Computed values

formula, space group, system, lab value, method, remark, result
PtRhSe4, P2/m, -, -, r2SCAN+rVV10, -, orbital-resolved DOS at EF for Pt 5d (eV⁻¹ per Pt atom) 0.11; orbital-resolved DOS at EF for Rh 4d (eV⁻¹ per Rh atom) 0.31; orbital-resolved DOS at EF for Se 4p (eV⁻¹ per Se atom) 0.25
CaAg (010)/Ti₃SiC₂ (0001), -, -, -, r2SCAN+rVV10, -, W_sep 2.22 J/m²; shortest nearest-neighbor distance across the interface 2.68 Å; work function difference (film minus the substrate) -1.98 eV
BiInTe2, R-3m, "(10-11) surface, ending in half a plane of In over Te", -, r2SCAN+rVV10, -, E_vac − EF 4.13 eV
RbCaZnI₅, C2/c, -, -, r2SCAN+rVV10, -, E_f -1.35 eV per atom
SrSmCuS₃(100) surface, Pnma, terminated by S over Sm and S, -, r²SCAN, -, "shift of the outer S atoms toward the vacuum, relative to the slab midplane -0.27 Å"
Ca₂Ir₃ZnAl₄, P-4m2, -, -, r²SCAN, -, unscreened Drude plasma frequency ħω_p 4.22 eV; lowest bare plasma energy over all polarisations 3.32 eV; position of the lowest plasmon resonance 15.63 eV; Q_LSP (−ε′/ε″) at 633 nm 0.71; solar absorptance αs (opaque) 34 %; luminous transmittance T_lum for a 10 nm thin film 30 %
KV₃O₈, P2₁/m, -, -, r²SCAN, -, average on-site IFC (K) 25 N/m; average on-site IFC (V) 623 N/m; average on-site IFC (O) 260 N/m
La₂Pd₂O₅, P4₂/m, at T = 300 K, -, r²SCAN, -, cubic anharmonicity of the forces at classical thermal amplitudes as a percentage of the harmonic term 16; four-phonon scattering as a percentage of all scattering of heat-carrying phonons 3; percentage of κ_lat carried by phonon coherences 4
Rb2NaVF6, R-3m, -, -, r2SCAN+U, -, VB effective density of states at room temperature 1.8e+21 cm^-3; VB1–VB2 splitting in the spin channel of the VBM 0.00 eV
YRh₂Sb, P2₁/m, -, -, r²SCAN, -, mean atoms-in-molecules (AIM) charge on Y 1.70 e; mean atoms-in-molecules (AIM) charge on Rh -0.84 e; mean atoms-in-molecules (AIM) charge on Sb -0.02 e
ZnTa2O6, P42/mnm, Al on Zn's site, -, r2SCAN with HSE06 band edges, -, luminescence band width at room temperature for capture of a hole by the defect with charge 0 0.65 eV
AgI, F-43m, -, volume = 34.31 Å³/atom (diffraction), r2SCAN+rVV10, -, volume per atom 34.9 Å³ per atom
ScCoRuGe, F-43m, -, -, r²SCAN, -, unscreened Drude plasma frequency ħω_p 1.52 eV; position of the lowest plasmon resonance 17.25 eV; solar absorptance αs (opaque) 48 %; luminous transmittance T_lum for a 10 nm thin film 25 %; ⟨ε2^inter⟩ (800–2500 nm) 25
Ca₂Ga₂SiO₆(OH)₂, I-42m, hole carriers, -, HSE06+SOC, "The holes are so heavy that they may hop rather than move in bands, which the calculation assumes", "S (600 K, doping 1e+18 cm⁻³) 819 μV K⁻¹; S (600 K, doping 1e+19 cm⁻³) 621 μV K⁻¹; S (600 K, doping 1e+20 cm⁻³) 422 μV K⁻¹; S (600 K, doping 1e+21 cm⁻³) 221 μV K⁻¹"
ZnSn(Sb₀.₂₅As₀.₇₅)₂, I-42d, random solid solution, -, r2SCAN+rVV10, -, E_f -0.19 eV per atom
CsKSiF₆, P312, -, -, r²SCAN, -, average electron effective mass 0.63 m₀
Zn₄(P₂S₆)₃, C2/m, "phosphorus vacancy (VP), 4i, frac. coords. 0.02 0 0.85, growth conditions minimizing the defect's E_form", -, r2SCAN+rVV10 with HSE06 band edges, -, formation energy at the VBM for charge state +2 1.41 eV; formation energy at the VBM for charge state +1 0.63 eV; formation energy at the VBM for charge state 0 2.03 eV; formation energy at the VBM for charge state -1 3.72 eV
USi₃, Pm-3m, -, a = 4.035 Å (Cu3Au type), GGA-PBE, -, a 4.025 Å
NaCl-type RbH, -, "strontium-on-rubidium substitution (SrRb), assuming phase equilibrium with the bulk decomposition products", -, r2SCAN+rVV10 with HSE06 band edges, -, formation energy at the VBM for charge state +1 -2.30 eV; formation energy at the VBM for charge state 0 1.47 eV
Zn₂SnSe₄, I-4, -, -, GGA-PBEsol, -, volume per atom 24.7 Å³ per atom
Be₂Ge₂AsP₃, C2, oxygen-on-arsenic substitution (OAs), -, r2SCAN with HSE06 band edges, further charges may be stable, "ZPL energy for hole capture by the -1 charge state 0.88 eV; lattice relaxation energy for hole capture by the -1 charge state 0.36 eV; mean phonon energy ħω for hole capture at q = -1 34 meV; S (Huang–Rhys, lower bound) for h⁺ capture at q = -1 10.7; classical nonradiative hole-trapping barrier (defect charge -1 before capture) 0.19 eV; vertical emission energy for radiative hole capture by the -1 state 0.52 eV"
half-Heusler HfNiSn, F-43m, -, -, r²SCAN, -, electronic part of the relative permittivity (εel) 18.4; ionic dielectric constant ε_ion 5.06; real part of the refractive index 4.29; birefringence Δn 0.000; electronic zero-frequency reflectivity R(0) 0.387; αel 11.4 Å³ per formula unit
VPtB, Cmcm, -, -, r²SCAN, -, C_abs/V of a small sphere in water (400–700 nm) 12 μm²/μm³; C_abs/V of a small sphere in water (700–1350 nm) 3.6 μm²/μm³
CoNi₂, C2/c, -, -, r²SCAN, -, saturation magnetization 1.21 T; spin polarization at the Fermi level -69 %